Q: What does r²SCAN give for Zr2Cu2Ga [P4/mbm]?
A: The absorption cross section per particle volume (C_abs/V) for a small sphere immersed in water, 400 to 700 nm is 17 μm²/μm³ and the absorption cross section per particle volume (C_abs/V) for a small sphere immersed in water, 700 to 1350 nm is 5.1 μm²/μm³.

Task: estimate the HSE06 + SOC result for p-type carriers in Ag2In2GeSe6 [Cc].
Answer: Seebeck coefficient at room temperature and a carrier concentration of 1e+18 cm⁻³ 530 μV/K, Seebeck coefficient at room temperature and a carrier concentration of 1e+19 cm⁻³ 336 μV/K, Seebeck coefficient at room temperature and a carrier concentration of 1e+20 cm⁻³ 170 μV/K and Seebeck coefficient at room temperature and a carrier concentration of 1e+21 cm⁻³ 73 μV/K

Q: What does r²SCAN give for PuRu2 [P6_3/mmc] (remark: doubtful)?
A: The cell volume per atom is 17.7 Å3/atom.
When PuRu2 (Fd-3m) is measured, the volume is 17.38 Å³/atom (diffraction).

Task: estimate the r²SCAN+U result for MgV2O4 [P1].
Answer: DOS effective mass m_d* of the conduction band 7.7 m₀, CB effective density of states at room temperature 5.3e+20 cm^-3, ΔE to next CB (same spin) 0.03 eV, energy separation to the opposite-spin conduction band minimum 0.01 eV, m_h* 11 m₀ and density of states effective mass of holes 4.3 m₀

Q: What does r²SCAN give for MnRu3(0001) [P6_3/mmc]?
A: The surface formation energy is 2.41 J/m2.

Task: estimate the MACE-MPA-0 (machine-learned potential) result for A15 V3Ge [Pm-3n].
Answer: cell volume per atom 13.1 Å3/atom
In the lab, it shows a volume of 13.69 Å³/atom (diffraction).

Q: What does BEEF-vdW give for a neutral Zr vacancy in ZrTa3Nb4 [P4/mmm] (32-atom cell, from the pure elements) (remark: doubtful: it includes the strain energy of another functional's geometry)?
A: The E_form is 1.88 eV.

Q: What does r²SCAN+rVV10 give for Ge6SiC [P3m1]?
A: The E_form is 0.33 eV per atom.

Q: What does r²SCAN give for Ni2AuAl [P4/mmm]?
A: The magnitude of e²qQ/h at the Al site is 0.820 MHz and the highest nuclear quadrupole resonance frequency of aluminum is 0.246 MHz.

Task: estimate the r²SCAN+rVV10 result for C16H20N10O4S2Zn [P-1].
Answer: electron mass parallel to the b-axis 2.8 m₀ and electron effective mass at 24° from [1−11] 30 m₀

Q: What does r²SCAN give for Al2BAs3 [P3m1] (under uniaxial strain of +0.5% in the [0001] direction)?
A: The strain-induced change in total energy is 0.291 meV atom⁻¹ and the σ (uniaxial, tension positive) is 0.929 GPa.

Task: estimate the r²SCAN with HSE06 band edges result for H(i) in pyrite-type RuSe2 (under the most favorable growth conditions for the defect).
Answer: charge-state +1 formation energy (E_F at the VB maximum) 0.44 eV and charge-state 0 formation energy (E_F at the VB maximum) 1.69 eV

Task: estimate the r²SCAN+U+rVV10 result for CsMnInBr4 [P2_1/m].
Answer: per-atom electron population of the occupied In(5p) states 0.9, per-atom electron population of the occupied Br(4p) states 5.6 and occupied Br 4p band centre relative to the VBM -2.30 eV

Q: What does r²SCAN+U+rVV10 give for Fe2Cl3F [C2/m]?
A: The E_form is -1.51 eV per atom.

Task: estimate the r²SCAN result for Ca3AlN3 [Cmce].
Answer: shortest Al–N distance 1.91 Å and shortest Ca–N distance 2.42 Å

Q: What does r²SCAN give for V2Cu2C [R-3m] (on the lattice of V2Pd2C)?
A: The mean nearest-neighbour (NN) spacing is 2.264 Å and the average Cu-site bond length (12 nearest neighbors) is 2.777 Å.